LDA predicts that TiSi$_2$C$_3$ [#156] (-0.75% biaxial strain in the (0001) plane) has a V/N of 10.7 Å³ per atom. r²SCAN gives BaGa$_2$Se$_4$ [#97] a V/N of 29.3 Å³ per atom. Measurements on LiGaGe (P63mc) find a volume of 17.07 Å³/atom (diffraction). PBEsol gives LiGaGe [P63mc] a V/N of 16.9 Å³ per atom. As measured, Ga3Ni2 (P-3m1) has a volume of 13.89 Å³/atom (diffraction). PBE predicts that Ga$_3$Ni$_2$ [#164] has a V/N of 14.2 Å³ per atom. AM05 gives CsBr$_2$F [#123] (+3% biaxial strain in the (001) plane) a V/N of 35.6 Å³ per atom. Experimentally, SmMgPt (P-62m) has a volume of 21.82 Å³/atom (diffraction). PBE gives SmMgPt [P-62m] a V/N of 22.3 Å³ per atom. r2SCAN+rVV10 predicts that LiBaP [#198] has a V/N of 26.1 Å³ per atom. In the lab, AuCu (P4/mmm) shows a volume of 14.39 Å³/atom (diffraction). PBEsol gives tetra-auricupride (AuCu) a V/N of 14.2 Å³ per atom. PBE+D3(BJ) gives VSnSe$_4$ [#164] a V/N of 22.3 Å³ per atom. In the lab, Ba2DySbO6 (Fm-3m) shows a volume of 14.98 Å³/atom (diffraction). PBEsol predicts that Ba$_2$DySbO$_6$ [#225] has a V/N of 14.8 Å³ per atom. r²SCAN gives LiNiAlGe [#216] a V/N of 12.5 Å³ per atom. PBEsol predicts that Ga$_2$YN$_3$ [#156] has a V/N of 13.4 Å³ per atom. r2SCAN+rVV10 gives Cs$_2$SiI$_6$ [#225] a V/N of 40.7 Å³ per atom. r²SCAN predicts that SrPt$_3$P [#99] has a V/N of 18.3 Å³ per atom. r²SCAN gives Li$_2$MgGe [#166] a V/N of 16.7 Å³ per atom. PBE gives Ni$_2$PdSn [#225] a V/N of 14.2 Å³ per atom. In the lab, LiPtGa2 (Fm-3m) shows a volume of 13.87 Å³/atom (diffraction). PBE predicts that LiPtGa$_2$ [#225] has a V/N of 14.7 Å³ per atom. r2SCAN+rVV10 gives LiBeF$_3$ (lithium trifluoroberyllate) [#161] a V/N of 12.4 Å³ per atom. In experiments on unstrained BP (F-43m), the volume is 11.68 Å³/atom (diffraction). LDA gives zinc-blende BP [F-43m] (+2.4% uniaxial strain along [001]) a V/N of 11.5 Å³ per atom. r²SCAN predicts that SrAl$_2$Te$_4$ [#97] has a V/N of 33.9 Å³ per atom. In experiments on GeSe (Pnma), the volume is 22.91 Å³/atom (diffraction). r2SCAN+rVV10 predicts that orthorhombic germanium(II) selenide has a V/N of 23.6 Å³ per atom. As measured, K2Te (Fm-3m) has a volume of 45.15 Å³/atom (diffraction). r²SCAN predicts that antifluorite dipotassium telluride has a V/N of 45.1 Å³ per atom. In experiments on SrAu3Ge (P4/nmm), the volume is 21.63 Å³/atom (295 K, diffraction). r²SCAN predicts that SrAu$_3$Ge [#107] has a V/N of 22.3 Å³ per atom. r²SCAN gives TiTaGe$_2$ [#123] a V/N of 17.6 Å³ per atom.